Simulation summary

formula & symmetry & system & functional & remark & result & experiment \\
\hline
rhombohedral RbBO$_{2}$ & R$\bar{3}$m & - & r2SCAN meta-GGA & - & calculated density 2.43 g/cc; energy above the convex hull of competing phases 177 meV per atom; cohesion energy 5.42 eV atom⁻¹ & - \\
K2TlAlS4 & I-4 & - & r2SCAN, averaged at 300 K & - & direction-averaged hole mass 1.67 m_0 & - \\
orthorhombic Rb$_{2}$GeAs$_{2}$ & Ibam & - & r2SCAN+rVV10 & - & calculated density 3.97 g/cc; cohesion energy 2.89 eV atom⁻¹ & - \\
rock-salt YS & Fm-3m & at 1.5 GPa & DFT-LDA & - & bulk elastic modulus 118 GPa & YS (Fm-3m) at ambient pressure: bulk modulus 96.95 GPa \\
BaAu4P2 & R-3m & - & RPBE+D3 & - & D(E) averaged from about 0.2 eV below to about 0.2 eV above E$_{F}$ 0.218 states/eV per atom & - \\
tetragonal TlBaO$_{2}$Br & P4mm & - & r2SCANh & - & calculated density 6.26 g/cc; energy above the convex hull of competing phases 121 meV per atom & - \\
cubic CsBaI$_{3}$ & Pm$\bar{3}$m & - & SevenNet-0+D3(BJ) (machine-learned potential) & - & wavenumber of the lowest-lying optical phonon at the Brillouin zone centre (negative if imaginary) 10.43 cm^-1 & - \\
orthorhombic WTe$_{2}$O$_{7}$ & Pmn2$_{1}$ & - & r2SCAN+D4 & - & theoretical band gap E$_{g}$ 3.50 eV & - \\
monoclinic CsSnVSe$_{4}$ & P2$_{1}$ & - & DFT (PBE) & - & volume per atom 34.9 Å³/atom & - \\
tetragonal SrPbTi$_{2}$O$_{6}$ & P4/mmm & under biaxial strain of +1.5% in the (001) plane, other dimensions fixed & revTPSS & doubtful: the result may have an error that comes from the set-up or the analysis & electron band mass 0.65 m_0 & - \\
Ca3EuYbO5 & P4/nmm & - & r2SCAN meta-GGA & the magnetic order is undecided & net magnetization 0.69 μB per atom & - \\
tetragonal ThPd$_{3}$ & I4/mmm & - & r2SCAN meta-GGA & - & E$_{f}$ -0.88 eV atom⁻¹ & ThPd3 (P63/mmc): formation enthalpy -344 kJ/mol (by high-temperature direct synthesis calorimetry) \\
tetragonal LaAuSi & I4$_{1}$md & - & isotropic Eliashberg theory in PBEsol & - & isotropic Migdal–Eliashberg critical temperature 3.4 K & - \\
monoclinic LiV$_{2}$O$_{5}$ & P2$_{1}$/m & - & r2SCAN+U & - & E$_{f}$ -2.42 eV atom⁻¹ & - \\
rhombohedral InGaSSe & R3m & nanosheet, 3 layers thick & SevenNet-0+D3(BJ) (machine-learned potential) & - & cleaving energy 0.30 J/m2 & - \\
(0001) rhombohedral BaSc$_{2}$Cu$_{7}$ surface & R$\bar{3}$m & alternative termination & r2SCAN meta-GGA & - & specific surface energy 0.72 J/m2 & - \\
KNb2O4 & Pmm2 & - & r2SCAN meta-GGA & - & maximum magnetic moment on an individual atom 0.10 Bohr magnetons; magnetic polarization J 0.03 T; absolute value of the spin polarization at E$_{F}$ 35 %; lowest energy among non-FM spin configurations, referenced to FM 10 meV per magnetic atom & - \\
delta-AlO(OH) & Pmn2$_{1}$ & - & crystal optics for second-harmonic generation (r2SCAN's bands, shifted to HSE06's gap) & - & minimum phase-matchable second-harmonic wavelength λ$_{SH}$ 230 nm; birefringence Δn at 1064 nm 0.048 & AlO(OH) (diaspore, Pnma): size of the birefringence 0.048 (at 589 nm, gamma minus alpha) \\
trigonal Hg$_{2}$AuNbF$_{6}$ & P$\bar{3}$1m & - & r2SCAN, for the best-conducting or the mean polarisation & - & energy of the first plasmon for the polarisation of highest conductivity or averaged over polarisations 3.16 eV & - \\
L10 PtZn & P4/mmm & - & DFT (PBEsol) & - & bulk elastic modulus 204 GPa & - \\
CH3SeCl3 & P-1 & - & r2SCAN+D4 & - & calculated density 2.31 g/cc; energy above the convex hull of competing phases 113 meV per atom & - \\
PbVOF5 & Ima2 & - & DFT (PBE) & - & volume per atom 27.2 Å³/atom & - \\
T′-La$_{2}$PdO$_{4}$ & I4/mmm & - & r2SCAN meta-GGA & - & E$_{f}$ -2.82 eV atom⁻¹ & - \\
tetragonal CsLi$_{2}$PbCl$_{5}$ & P4/mmm & - & r2SCAN+rVV10 & - & ε$_{s}$ 16.3 & - \\